DFT results

When Y3Pd5 in P-62m, #189 is calculated with DFT (r2SCAN), the formation enthalpy is -0.9 eV per atom. When AgCoPdO4 in Imma, #74 is calculated with r2SCAN+U, the ∂E_g/∂p is -3.7 meV/GPa, the calculated V(dE_g/dV) is 0.64 eV, the calculated hydrostatic deformation potential of the lowest direct gap (dE/d ln V) is 0.18 eV and the bulk modulus B is 174 GPa. We ran r2SCAN+rVV10 on Ru(0001) on SnO2(110) (rutile structure) (remark: this method failed a lab check: a work of adhesion's change between two substrates) and found that its work of separation is 2.15 J m⁻², its work of adhesion W_ad (at most 2γ_metal) is 2.15 J m⁻² and its contact angle is 110 °. When LaAgAu2 in Fm-3m, #225 is calculated with DFT (r2SCAN), the V/N is 23 A^3/atom. We ran r2SCAN+DMFT at 600 K with a fixed double counting, paramagnetic on TaV4Mn in F-43m (double counting: fixed, bands: r2scan, kelvin: 600) and found that its E_g (DMFT, paramagnetic) is 0.0 eV, its long-time local moment from DMFT is 1.04 μB and its DMFT instantaneous local magnetic moment is 2.46 μB. When TbIr3B2 in P6/mmm is calculated with DFT (r2SCAN), the DOS(E_F) (with SOC) is 0.31 per eV per atom. We ran SevenNet-l3i5 (machine-learned potential) on GaAlB2P4 in Amm2 and found that its V/N is 15 A^3/atom. When SmScO3 (samarium scandate) in Pnma, #62 is calculated with hybrid DFT (HSE06), the ε_∞ is 4.19, the refractive index is 2.05, the n_max − n_min is 0.050, the sub-bandgap reflectance is 0.118 and the electronic polarizability volume is 7.79 Å³ per formula unit. Measurements on SmScO3 (Pnma) find a refractive index of 2.07 (film, ellipsometry at 400 nm). We ran hybrid DFT (HSE06) on YIr2Sn in I4/mmm, #139 (remark: without LO-TO splitting) and found that its top zone-centre optical mode is 232 cm-1. We ran DFT (PBEsol) on BaMgAg2Nb2O8 in P-3, #147 and found that its V/N is 14 A^3/atom. We ran DFT (r2SCAN) on NiCdF6 in R-3, #148 (remark: doubtful: two programs disagree under PBEsol) and found that its median optical excitation energy is 4.625 eV. We ran r2SCAN+rVV10 on ZrTaSe4 in C2/m, #12 and found that its elastic constant C11 is 43.8 GPa, its elastic constant C12 is 17.9 GPa, its elastic constant C13 is 25.2 GPa, its elastic constant C22 is 137 GPa, its elastic constant C23 is 19.6 GPa and its elastic constant C33 is 106 GPa. We ran PET-OMAD-S (machine-learned potential) on Ta2Pt2In in I4/mmm, #139 and found that its Voigt–Reuss–Hill shear modulus is 30.36 GPa, its polycrystalline Young's modulus (Hill) is 85.68 GPa, its stiffness matrix element C11 is 211.6 GPa, its stiffness matrix element C12 is 165.6 GPa, its stiffness matrix element C13 is 149.4 GPa and its stiffness matrix element C33 is 155.3 GPa. When MnFe7 in Fm-3m is calculated with HSE03, the net magnetic moment μ is 3.2 μ_B/atom. We ran r2SCAN+U on MgInCrO4 in P4_122, #91 and found that its electron effective mass m* is 0.40 m₀. We ran DFT (r2SCAN) on Rb2KIrO6 in Fm-3m, #225 and found that its splitting of the top two valence bands is 0.00 eV.